Calculated properties

r²SCAN gives CaMg6Ag4 (P-6m2) an energy above hull of 43 meV/atom, a cohesive energy of 2.32 eV/atom, a states at Fermi level of 0.43 per eV per atom, an unenhanced Sommerfeld coefficient of 11.1 mJ/(mol K²) and a density of 4.33 g/cm³.
r²SCAN predicts that BaNiIn4 (Pmma) has an energy above hull of 66 meV/atom, a cohesive energy of 3.10 eV/atom, a states at Fermi level of 0.34 per eV per atom, an unenhanced Sommerfeld coefficient of 4.80 mJ/(mol K²) and a density of 7.10 g/cm³.
r2SCAN+rVV10 predicts that CaLaY2Te4 (P2/m) has an energy above hull of 30 meV/atom, a cohesive energy of 4.84 eV/atom, a states at Fermi level of 0.51 per eV per atom, an unenhanced Sommerfeld coefficient of 9.60 mJ/(mol K²), a density of 5.86 g/cm³ and a formation energy with spin-orbit coupling of -1.693 eV/atom.
r²SCAN predicts that MgAg2Sb (I4/mmm) has an energy above hull of 138 meV/atom, a cohesive energy of 2.58 eV/atom, a states at Fermi level of 0.26 per eV per atom, an unenhanced Sommerfeld coefficient of 2.48 mJ/(mol K²), a density of 7.51 g/cm³ and a formation energy with spin-orbit coupling of -0.077 eV/atom.
r²SCAN gives Ca4NiCu3 (Pmm2) an energy above hull of 15 meV/atom, a cohesive energy of 3.18 eV/atom, a states at Fermi level of 0.42 per eV per atom, an unenhanced Sommerfeld coefficient of 8.00 mJ/(mol K²) and a density of 3.69 g/cm³.
r²SCAN predicts that LaFe2P2 (I4/mmm) has an energy above hull of 7 meV/atom, a cohesive energy of 4.92 eV/atom, a states at Fermi level of 0.43 per eV per atom, an unenhanced Sommerfeld coefficient of 5.00 mJ/(mol K²) and a density of 6.14 g/cm³. Experiment gives it a Sommerfeld coefficient of 19.3 mJ/(mol K²) (by heat capacity, on a polycrystal).
r²SCAN predicts that Ag2Au6Sn (C2/m) has an energy above hull of 54 meV/atom, a cohesive energy of 3.31 eV/atom, a states at Fermi level of 0.23 per eV per atom, an unenhanced Sommerfeld coefficient of 4.95 mJ/(mol K²), a density of 15.29 g/cm³ and a formation energy with spin-orbit coupling of -0.016 eV/atom.
r²SCAN gives Rh5Ga3 (Cmmm) an energy above hull of 29 meV/atom, a cohesive energy of 4.98 eV/atom, a states at Fermi level of 0.55 per eV per atom, an unenhanced Sommerfeld coefficient of 10.40 mJ/(mol K²) and a density of 10.94 g/cm³.
r²SCAN gives CuSc4N3 (P6_3/mmc) an energy above hull of 99 meV/atom, a cohesive energy of 5.90 eV/atom, a states at Fermi level of 0.24 per eV per atom, an unenhanced Sommerfeld coefficient of 4.48 mJ/(mol K²) and a density of 4.52 g/cm³.
r²SCAN gives CrNi9Si2 (P4/mmm) an energy above hull of 21 meV/atom, a cohesive energy of 4.83 eV/atom, a states at Fermi level of 0.62 per eV per atom, an unenhanced Sommerfeld coefficient of 17.6 mJ/(mol K²) and a density of 8.33 g/cm³.
r²SCAN gives Ca2NiAs2 (C2/m) an energy above hull of 50 meV/atom, a cohesive energy of 3.93 eV/atom, a states at Fermi level of 0.43 per eV per atom, an unenhanced Sommerfeld coefficient of 5.10 mJ/(mol K²) and a density of 4.45 g/cm³.
r2SCAN+U gives Sr3Mn4O12 (P-3m1) an energy above hull of 149 meV/atom, a states at Fermi level of 0.36 per eV per atom, an unenhanced Sommerfeld coefficient of 16.1 mJ/(mol K²) and a density of 4.80 g/cm³.